Band gap: calculated and measured

In6Se7 (P21/m): calculated: AM05 0.00 eV; HSE06 0.31 eV; LDA (VWN) 0.00 eV; rev-vdW-DF2 0.00 eV; r2SCAN 0.18 eV; LDA 0.00 eV; PBEsol 0.00 eV; r2SCAN+rVV10 0.00 eV | experiment: 0.77 eV (20 K, microtransmittance); 0.52 eV (thermal activation of intrinsic conductivity); 0.73 eV (300 K, microtransmittance); 0.34 eV (monoclinic, In6Te7 type, indirect)
Zn3V2O8 (Cmce): calculated: PBE 2.66 eV; GW (G₀W₀@r2SCAN) 4.70 eV; HSE06 4.33 eV; PBEsol 2.69 eV; PBE0 4.99 eV; r2SCAN 3.06 eV; LDA 2.64 eV; G0W0 with spin-orbit coupling 4.70 eV | experiment: 2.96 eV (powder, UV-vis absorption edge with integrating sphere)
Ba2P2S6 (P21/c): calculated: HSE06@PBE 4.22 eV; PBEsol 3.06 eV; DD-r2SCANH with spin-orbit coupling 5.01 eV; PBE 3.06 eV; r2SCAN 3.55 eV; an optimally tuned hybrid with spin-orbit coupling 5.12 eV; HSE06 4.28 eV; r2SCAN+rVV10 3.55 eV | experiment: 4.3 eV (powder, 295 K, UV-vis diffuse reflectance)
Mg2PN3 (Cmc21): calculated: BLYP 3.68 eV; PBE 3.54 eV; LDA 3.70 eV; r2SCAN+SOC 4.30 eV; mBJ 5.27 eV; vdW-DF-C09 3.77 eV; HSE06 5.10 eV; r2SCAN 4.30 eV | experiment: 5.0 eV (powder, diffuse reflectance); 5.3 eV (powder, N K-edge X-ray emission and absorption spectroscopy)
RbCuZrSe3 (Cmcm): calculated: r2SCAN 0.51 eV; PBE 0.27 eV; HSE06 1.02 eV; r2SCAN with its own U and V, on the r2SCAN+rVV10 structure 1.10 eV; r2SCANh, on the r2SCAN+rVV10 structure 1.02 eV; LAK 0.63 eV; B3LYP 1.52 eV; HSEsol 0.94 eV | experiment: 0.95 eV (diffuse reflectance)
Li2BaSiSe4 (I-42m): calculated: SG4 1.79 eV; HSEsol 2.71 eV; rSCAN 2.35 eV; HSE06 2.81 eV; PBEsol 1.79 eV; PBEsol+D3 2.02 eV; LDA 1.83 eV; r2SCAN 2.39 eV | experiment: 2.47 eV (tetragonal)
collapsed tetragonal LaFe2As2: calculated: WC 0.00 eV; LDA 0.00 eV; LAK 0.00 eV; PBEsol 0.00 eV; AM05 0.00 eV | experiment: 0 eV (ThCr2Si2 type, a metal, no gap)
Pu (Fddd): calculated: v2-sregTM 0.00 eV; revTPSS 0.00 eV; PBEsol 0.00 eV; r2SCAN 0.00 eV; HSE06 0.00 eV; LDA 0.00 eV; r2SCAN+SOC 0.00 eV; MS-B86bl 0.00 eV | experiment: 0 eV (γ, orthorhombic, metallic, no gap)
chalcopyrite AgInS2 (I-42d): calculated: SCAN0 2.43 eV; PBE 0.34 eV; r2SCAN 0.81 eV; HSE06+D3 1.56 eV; B3PW91 1.75 eV; LDA 0.19 eV; mBJ 1.38 eV; PBEsol 0.26 eV | experiment: 1.9 eV (chalcopyrite)
Th2Al (I4/mcm): calculated: LDA 0.00 eV; r2SCAN+rVV10 0.00 eV; r2SCAN+SOC 0.00 eV; rev-vdW-DF2 0.00 eV; r2SCAN 0.00 eV; PBE 0.00 eV; r2SCAN+D3(BJ)-ATM 0.00 eV; PBEsol 0.00 eV | experiment: 0 eV (C16 (Al2Cu type), a metal, no gap)
YCr6Ge6 (P6/mmm): calculated: HSE06 0.00 eV; PBEsol 0.00 eV; r2SCAN 0.00 eV; revTPSS 0.00 eV; PBE 0.00 eV | experiment: 0 eV (a metal, no gap)
12442-type KCa2Fe4As4F2: calculated: r2SCAN 0.00 eV | experiment: 0 eV (12442 type, a metal, no gap)
hcp Re (P63/mmc): calculated: TPSS 0.00 eV; LDA 0.00 eV; PBE 0.00 eV; r2SCAN 0.00 eV; PBEsol 0.00 eV; PBE+rVV10L 0.00 eV; rVV10 0.00 eV; HSE06 0.00 eV | experiment: 0 eV (a metal, no gap)
PtAs2 (Pa-3): calculated: HSE06 0.68 eV; PBE 0.06 eV; r2SCAN 0.35 eV; PBEsol 0.21 eV; PBE0 1.23 eV; LDA 0.17 eV; PW91 0.21 eV; vdW-DF-cx 0.18 eV | experiment: 0.55 eV
monoclinic LaPO4: calculated: revPBE+D3 4.68 eV; G₀W₀@r2SCAN, plus r2SCAN's shift by spin-orbit coupling, on the r2SCAN structure 9.05 eV; HSE06 7.49 eV; PBEsol 4.83 eV; PBE 4.55 eV; r2SCAN 5.37 eV; LDA 4.95 eV; PBE0 8.27 eV | experiment: 8.7 eV; 8.0 eV (optical gap, host exciton creation energy near 10 K)
ZrBe13 (Fm-3c): calculated: r2SCAN 0.00 eV; r2SCAN+rVV10 0.00 eV | experiment: 0 eV (a metal, no gap)